Simulation summary

formula & space group & system & expt. & theory & remark & result \\
\hline
monoclinic Rb₂Se₂O₇ & C2/c & - & - & DFT (r2SCAN) & - & electron–LO-phonon coupling constant αe 4.73; polaron binding energy for electrons 145 meV; polaron-renormalized electron effective mass 2.5 mₑ; αh 26.2; average LO phonon energy 29 meV \\
1T-ZrTe2 & P-3m1 & - & - & r2SCAN+rVV10 & - & sliding barrier ΔE_slide 3.77 meV/Å²; interlayer sliding barrier (at the harder gap if there are two) 3.77 meV/Å² \\
tetragonal Sr₃Cu₂Sc₂O₅S₂ & I4/mmm & conduction-band electrons & - & HSE06 + spin-orbit coupling & - & thermoelectric power at 300 K and a carrier density of 1e+18 cm⁻³ -369 μV/K; thermoelectric power at 300 K and a carrier density of 1e+19 cm⁻³ -183 μV/K; thermoelectric power at 300 K and a carrier density of 1e+20 cm⁻³ -56 μV/K \\
W2GaC & R3m & +2.4% biaxial strain in the (0001) plane & - & PET-OMAD-S (machine-learned potential) & without LO-TO splitting & highest optical phonon frequency at Γ 668 cm^-1 \\
tetragonal CaNi₄Ga₈ & I4/mmm & - & - & DFT (r2SCAN) & - & dNN(Ni–Ga) 2.49 Å; dNN(Ca–Ga) 2.91 Å \\
orthorhombic Nb₂Pt₃ & Immm & - & - & DFT-PBEsol & - & lowest zone-centre optic mode frequency (negative when imaginary) 85.68 cm^-1 \\
tetragonal La₂MnAu₃Ge₄ & P4̄m2 & - & - & DFT (r2SCAN) & - & net magnetic moment μ 0.42 μ_B/atom \\
triclinic Sr₃OsO₆ & P1̄ & - & - & DFT (r2SCAN) & - & 4d-projected local density of states at the Fermi level per eV per strontium atom 0.042; 5d-projected local density of states at the Fermi level per eV per osmium atom 0.93; 2p-projected local density of states at the Fermi level per eV per oxygen atom 0.15 \\
stibnite Sb₂S₃ & - & - & pressure slope of the gap = -70 meV/GPa, bulk modulus = 27.2 GPa (300 K, synchrotron powder XRD) & r2SCAN+rVV10 & - & first-order pressure coefficient of the electronic gap -48.8 meV/GPa; calculated volumetric deformation potential of the energy gap 1.23 eV; K 25.1 GPa \\
trigonal HgAlTeBr & P3m1 & - & - & hybrid DFT (HSE06) & - & calculated min. direct gap 2.90 eV; calculated band-gap energy (incl. SOC) 2.68 eV; calculated minimum direct band gap with spin-orbit coupling 2.88 eV \\
PdAl6Si2 & P-62m & - & - & DFT (r2SCAN) & - & resistivity–mean free path product along the worst axis 19.8 ×10⁻¹⁶ Ω m² \\
tetragonal Pd₁₂Ga₃Sn & P4/mmm & - & - & DFT (r2SCAN) & - & cell volume per atom 15.0 Å³/atom \\
Ti2Ni5Pt & Pbam & - & - & DFT (r2SCAN) & - & absorptive part of the interband relative permittivity at 0.5 eV 3.5; absorptive part of the interband relative permittivity at 0.75 eV 11; absorptive part of the interband relative permittivity at 1 eV 30; absorptive part of the interband relative permittivity at 1.25 eV 47; absorptive part of the interband relative permittivity at 1.5 eV 45; absorptive part of the interband relative permittivity at 2 eV 48 \\
rutile-type IrO₂(100)/monoclinic MgWO₄(010) interface & - & - & - & r2SCAN+rVV10 with HSE06 band edges & this method failed a lab check: a barrier's change between two metals on one substrate & Ec − EF at the interface 1.86 eV; EF − Ev at the interface 2.96 eV \\
trigonal CoPtRuO₆ & P3̄1c & - & - & r2SCAN+U & - & number of 3d electrons per cobalt atom in filled states 7.1; band center ε_3d − EF of occupied Co states -3.02 eV; number of 5d electrons per platinum atom in filled states 7.4; band center ε_5d − EF of occupied Pt states -4.43 eV; number of 4d electrons per ruthenium atom in filled states 5.6; band center ε_4d − EF of occupied Ru states -4.19 eV \\
amorphous Ti₀.₆Ta₀.₄O₁.₈₉N₀.₂₁ on top of GaN & - & - & - & dielectric-dependent PBE0 & a learned potential made the glass & calculated gate dielectric bandgap 4.352 eV \\
CaTlSCl & - & nanosheet, bilayer, 180° twist, Tl on top of S & - & hybrid DFT (HSE06) & doubtful & E_vac − E_VBM 7.54 eV \\
hexagonal Co₄PtNi & P6/mmm & at a pressure of 6 GPa & - & DFT (r2SCAN) & without LO-TO splitting & highest optical phonon frequency at Γ 305 cm^-1 \\
rhombohedral Sb₃Se₂ & R3̄m & - & - & GAM & without LO-TO splitting & highest optical phonon frequency at Γ 182 cm^-1 \\
MgPdPtCu & Pmmm & - & - & DFT (r2SCAN) & - & real part of the dielectric constant at a wavelength of 633 nm -2.0; imaginary relative permittivity (2nk) at 633 nm 22 \\
ScCo4Sn6 & I-42m & - & - & r2SCAN + spin-orbit coupling & - & Co orbital moment for magnetization along the c axis 0.021 μB; orbital magnetic moment of cobalt with spins along the a axis 0.020 μB \\
monoclinic Sn₄SbTe₂S & P2/m & - & - & r2SCAN+rVV10 & - & 400–700 nm absorption cross section per volume of a sphere in water in the small-particle limit 8.8 μm²/μm³; 700–1350 nm absorption cross section per volume of a sphere in water in the small-particle limit 2.3 μm²/μm³ \\
monoclinic AgCuSe₂ & P2₁/c & - & - & r2SCAN+rVV10 & - & heat of formation -0.07 eV atom⁻¹ \\
monoclinic Ca₂ZrSi₄O₁₂ & P2₁/m & holes & - & r2SCAN + spin-orbit coupling & - & maximum PF/τ at 300 K 7.7 ×10¹⁰ W/(m K² s); maximum PF/τ at 600 K 10 ×10¹⁰ W/(m K² s); maximum PF/τ at 900 K 12 ×10¹⁰ W/(m K² s) \\
MgSiO₃ post-perovskite & Cmcm & In-for-Si substitution, 1 in every 12 substituted & - & MACE-MPA-0+D3(BJ) (machine-learned potential) & - & substitution energy E_sub 5.00 eV \\
Tc2N & P63/mmc & - & - & DFT (r2SCAN) & - & dNN(Tc–N) 2.14 Å \\
monoclinic Rb₂NaNpF₆ & C2/m & - & - & r2SCAN+U & - & absolute local spin moment on Np including SOC 3.30 μB; total spin moment (SOC included) 3.88 μB per formula unit \\
orthorhombic BaAc₄NiS₄(001) slab & Pmmn & NM calculation & - & DFT (r2SCAN) & - & work function 1.15 eV \\
cubic Fr₂ThI₆ & Fm3̄m & - & - & r2SCAN+rVV10 & - & number of 6d electrons per thorium atom in filled states 2.3; number of 5f electrons per thorium atom in filled states 0.7; occupied Th 5f band center relative to the valence band maximum -0.73 eV; number of 5p electrons per iodine atom in filled states 5.4; occupied I 5p band center relative to the valence band maximum -1.19 eV \\
R-3 TiNb3O6(10-11) on I-42d CuAlSe2(110) & - & - & - & r2SCAN+rVV10 & - & work of separation 1.16 J/m²; shortest nearest-neighbour distance across the interface 1.78 Å; potential step due to the interface dipole -1.21 eV \\
trigonal La₂Au₄ZnBi & P3̄m1 & - & - & DFT (r2SCAN) & - & number of 3d electrons per zinc atom in filled states 10; band center ε_3d − EF of occupied Zn states -7.39 eV; number of 6s electrons per bismuth atom in filled states 1.8; band center ε_6s − EF of occupied Bi states -10.90 eV; number of 6p electrons per bismuth atom in filled states 3.7; band center ε_6p − EF of occupied Bi states -2.65 eV \\
Li2ZnPdF8 & Cmmm & - & - & DFT (r2SCAN) & - & electron m* (∥ c) 3.0 mₑ; effective electron mass in the a direction 47 mₑ; me*[010] 50 mₑ \\